DFT results

Within DFT-r2SCAN, the (1 0 0) facet of L10 FeNi (P4/mmm) (Fe termination above Ni) is found to have a WF of 3.87 eV.
monoclinic Y3ScRh (C2/m) was studied in DFT-r2SCAN, where its electric field gradient Vzz at Sc equals 2.32 ×10²¹ V/m², its Sc quadrupolar asymmetry parameter ηQ equals 0.68, its Sc quadrupolar coupling constant CQ (absolute value) equals 12.4 MHz, its Sc NQR frequency ν_NQR (highest line) equals 2.52 MHz, its electric field gradient Vzz at Rh equals -25.4 ×10²¹ V/m² and its Rh quadrupolar asymmetry parameter ηQ equals 0.12.
monoclinic La5Ag4 (C2/m) was studied in DFT-r2SCAN, where its minimum Ag–Ag interatomic distance equals 2.87 Å and its minimum La–Ag interatomic distance equals 3.05 Å.
A Cu-for-Ni substitution in monoclinic Li2NiO3 (C2/m) (1 of 8 replaced) was studied in TASK, where its theoretical highest occupied to lowest unoccupied eigenvalue gap equals 0.355 eV.
tetragonal TiRu5Si4 (P4/mmm) was studied in DFT-r2SCAN, where its ΔHf equals -0.70 eV/atom.
SrZnSi2 (Cmcm) was studied in DFT-r2SCAN, where its perceptual lightness L* equals 76, its colour parameter a* equals 2, its colour coordinate b* equals 7 and its C*ab equals 7.
Cu3Sn (Cmcm) was studied in DFT-r2SCAN, where its elastic shear modulus equals 46 GPa and its E equals 124 GPa. Measurements on Cu3Sn (Cmcm) find a shear modulus of 46.7 GPa (by the pulse-echo method) and a Young's modulus of 123.2 GPa (by the pulse-echo method).
L12 ScPt3 was studied in PBEsol + spin-orbit coupling, where its plasma frequency equals 4.6 eV, its square root of the mean-square Fermi velocity equals 0.41 ×10⁶ m/s, its ħω_ln equals 14 meV, its root-mean-square phonon energy ħω_2 weighted by electron–phonon coupling equals 15 meV, its EPC constant λ × second moment of the phonon energy ⟨ω²⟩ equals 71 meV² and its phonon energy ħω where cumulative λ(ω) reaches λ/2 equals 14 meV.
Within r2SCAN+rVV10, an iron trigallide (101) (P42/mnm)/InGaSb2(112) (P-4m2) [zincblende (110)] junction is found to have a work of separation of 1.75 J/m^2, a shortest interatomic distance across the interface of 2.24 Å and an interfacial dipole energy of 0.17 eV.
orthorhombic Rb2GeClBr3 (Immm) was studied in AM05, where its ΔHf equals -1.34 eV/atom.
Cs2Zn3I8 (Cm) was studied in r2SCAN+rVV10, where its minimum Zn–I interatomic distance equals 2.53 Å and its minimum Cs–I interatomic distance equals 3.88 Å.
orthorhombic Nb2Fe3Pt3 (Pmmm) was studied in DFT-r2SCAN (remark: doubtful: it includes the strain energy of another functional's geometry), where its ΔHf equals -0.33 eV/atom.
Within DFT-r2SCAN, a dilute Zn impurity in orthorhombic Sc3Fe2Si3 (Cmcm) (remark: it replaces Fe; with a chemical potential of -0.03 eV for the replaced atom) is found to have an enthalpy of dissolution of the solute from its elemental form of 0.31 eV.
Within DFT-r2SCAN, orthorhombic Ag5VS4F2 (Amm2) is found to have a convex hull distance ΔE_hull of 197 meV/atom, a cohesion energy of 3.42 eV/atom and a density of 5.49 g cm⁻³.
rhombohedral LiAg2RhBr6 (R3) was studied in r2SCAN+rVV10, where its ΔHf equals -0.71 eV/atom.
tetragonal YPd4Zn8 (I4/mmm) was studied in DFT-r2SCAN, where its hyperbolic window width equals 0.00 eV and its mean interband ε″ (800–2500 nm) equals 38.